Calculated properties

Task: estimate the r2SCAN result for AlIrPa in P-62m.
Answer: Bader volume averaged over Pa sites 20.1 Å^3, Bader volume averaged over Ir sites 29.0 Å^3 and Bader volume averaged over Al sites 8.6 Å^3

Task: estimate the WC result for neutral antisite molybdenum on the zinc sublattice (MoZn) in MoPd6Zn in P4/mmm (relative to the pure elements, supercell of 32 atoms) (remark: doubtful: it includes the strain energy of another functional's geometry).
Answer: formation energy 2.19 eV

Q: What does r2SCAN give for AgInSnS4 in Imma?
A: The electron Fröhlich coupling constant is 0.478, the polaron binding energy for electrons is 16 meV, the electron effective mass including polaronic renormalisation is 0.18 m_0 and the averaged LO-phonon energy ELO is 33 meV.

Q: What does r2SCAN+rVV10 with HSE06 band edges give for the Hf-terminated orthorhombic perovskite-type SrHfO3(101)–Ni(001) interface?
A: The electron barrier height is 2.29 eV.

Q: What does r2SCAN+rVV10 with HSE06 band edges give for ZrS2 on SnSe (remark: unreliable, as it has next to no gap; this method failed a lab check: barrier for holes)?
A: The VBO (SnSe − ZrS2) is 1.708 eV.

Q: What does PBEsol give for neutral hydrogen at an interstitial site (H_i) in Mg12Nd in C2/m (26-atom cell, Mg-rich growth conditions) (remark: doubtful: the cells may be in different spin or electronic states, so their differences needn't come from the stated change)?
A: The formation energy is 0.57 eV.

Task: estimate the r2SCAN result for Te (tellurium) in P3_121.
Answer: cell length a 4.606 Å, c-axis length 5.911 Å, theoretical density 5.854 g/cc, ⟨dNN⟩ 2.833 Å and shortest Te nearest-neighbor distance 2.833 Å
As measured, it has a = 4.457, c = 5.929 Å (hexagonal (A8), 293 K) and a density of 6.24 g/cm³ (hexagonal (trigonal symmetry), 298 K).

Q: What does r2SCAN give for Mo3Ta4 in R-3m?
A: The shear modulus of elasticity is 70.6 GPa, the tensile modulus is 192 GPa, the Poisson's ratio ν is 0.36, the theoretical density is 14.3 g/cc, the B is 233 GPa and the universal elastic anisotropy index is 1.0.

Q: What does r2SCAN give for CaO6PtTe in P312?
A: The theoretical band gap Eg is 2.73 eV.

Task: estimate the r2SCAN result for delafossite cuprous chromite.
Answer: formation energy per atom -1.76 eV/atom
In the lab, CuCrO2 (R-3m) shows a formation enthalpy of -670.8 kJ/mol (delafossite 3R, powder, 298 K, third-law analysis of literature emf data with measured heat capacity).

Task: estimate the r2SCAN with spin–orbit coupling result for B3Cr3Pt in Cmcm.
Answer: anisotropy constant K 6.51 MJ/m³ and magneto-crystalline anisotropy energy E_MCA 0.97 meV per magnetic atom

Task: estimate the PBEsol result for a (100)-oriented surface of GeSn4Te5 in I4 (film thickness 9.8 Å).
Answer: surface EA 3.83 eV

Task: estimate the r2SCAN result for Mg8PtSn2 in Immm.
Answer: hyperbolic bandwidth 0.00 eV and average interband ε₂ between 800 and 2500 nm 27

Task: estimate the r2SCAN result for Ag2PbGeF8 in P2/m.
Answer: non-SOC r2SCAN band gap 2.38 eV

Q: What does r2SCAN with HSE06 band edges give for fluorine replacing oxygen (FO) in B6BrK3O10 in R3m (on the 9b lattice site at 0.22, 0.78, 0.49)?
A: The (−/+) charge transition level above the VBM is 4.46 eV and the (−/+) charge transition level below the CBM is 2.19 eV.

Q: What does r2SCAN+rVV10 give for AuF7Ru in P2_1/m?
A: The V/N is 14.8 A^3/atom.

Task: estimate the r2SCAN+rVV10 result for C6H16Cl2P2Sn in P-1.
Answer: formation energy per atom -0.31 eV/atom

Q: What does r2SCAN give for Ce3N6Pu in P-1?
A: The minimum Pu–N interatomic distance is 2.02 Å and the minimum Ce–N interatomic distance is 2.30 Å.

Task: estimate the r2SCAN+rVV10 result for MoS7SeTa3 in R3m.
Answer: elastic tensor component C11 204 GPa, elastic tensor component C12 65.3 GPa, elastic tensor component C13 9.3 GPa, elastic tensor component C33 49.3 GPa, elastic tensor component C44 13.0 GPa and elastic tensor component C14 3.1 GPa

Task: estimate the HSE06+D3 result for S6SbScSn2 in Pmn2_1.
Answer: V/N 22.1 A^3/atom

Task: estimate the PBEsol result for a neutral scandium-site vacancy (VSc) (site 2 of 3) in InN8Sc6Y in P4/mmm (32-atom supercell) (remark: doubtful).
Answer: total spin magnetic moment of the cell 0.470 μB and largest on-site spin moment 0.071 μB

Task: estimate the r2SCAN result for IrPd2Pt in P4mm.
Answer: optical absorption per unit volume of a small spherical particle in water between 400 and 700 nm 9.9 μm²/μm³ and optical absorption per unit volume of a small spherical particle in water between 700 and 1350 nm 1.8 μm²/μm³

Q: What does PBEsol give for Au7In2Ni2 in C2/m (at the lattice parameters of Au7Ag2In2)?
A: The near-Fermi-level density of states (DOS, window half-width ≈ 0.4 eV) is 0.795 states/eV per atom, the spin polarization near the Fermi level is -33.44 % and the largest on-site spin moment is 0.391 μB.

Task: estimate the PBEsol result for CoNi4Ru3 in P4/mmm.
Answer: wavenumber of the lowest-lying optical phonon at the Brillouin zone centre (negative if imaginary) 86.21 cm^-1

Task: estimate the r2SCAN result for a film of Ta on ZnS(001).
Answer: areal energy density of the interface 0.12 J m-2

Task: estimate the r2SCAN result for Ag3Bi3S8Zr in R-3m.
Answer: in-plane (ab) electron effective mass 0.28 m_0 and conduction-band effective mass along c 0.40 m_0

Task: estimate the r2SCAN+U result for F6MgO2V2 in C2.
Answer: Bader partial charge averaged over Mg sites 1.80 e, Bader partial charge averaged over V sites 2.29 e, Bader partial charge averaged over O sites -0.90 e and Bader partial charge averaged over F sites -0.76 e

Task: estimate the r2SCAN+rVV10 result for a (01-15)-oriented surface of BiPb2Se4Tl in R-3m.
Answer: surface formation energy 0.43 J m-2

Q: What does r2SCAN give for CLa6NSn2 in Fm-3m?
A: The CIE 1976 lightness is 72, the a* value is -2, the CIE b* is -3 and the C* value in CIELAB color space is 3.

Task: estimate the r2SCAN+rVV10 result for Ba2BiFeS5 in Pnma.
Answer: electric field gradient Vzz at Ba -2.27 ×10²¹ V/m², Ba-site field-gradient asymmetry parameter 0.79, abs(CQ) for Ba 12.9 MHz, maximum barium nuclear quadrupole resonance (NQR) frequency 7.11 MHz, electric field gradient Vzz at Bi -42.5 ×10²¹ V/m² and Bi-site field-gradient asymmetry parameter 0.20

Task: estimate the r2SCAN result for IrLaP in I4_1md.
Answer: near-Fermi-level density of states (DOS, window half-width ≈ 0.2 eV) 0.572 states/eV per atom

Task: estimate the r2SCAN shifted to the HSE06 gap result for Sr2As2O7 (strontium pyroarsenate) in C2/m.
Answer: n(589 nm) at 11° from c 1.66, index of refraction along b at a wavelength of 589 nm 1.68 and 589 nm refractive index along an indicatrix axis inclined at 22° to a 1.68